crystal & symmetry & functional & AFQMC atomic volume [Å³ per atom] & B0 (AFQMC) [GPa] & lab value \\
\hline
sodium tetrathioantimonate & No. 217 & AFQMC on the volume (with the RPA's size correction and r2SCAN+rVV10's curve) & 22.63 & 27 & Na3SbS4 (P-421c): volume 23.39 Å³/atom (diffraction) \\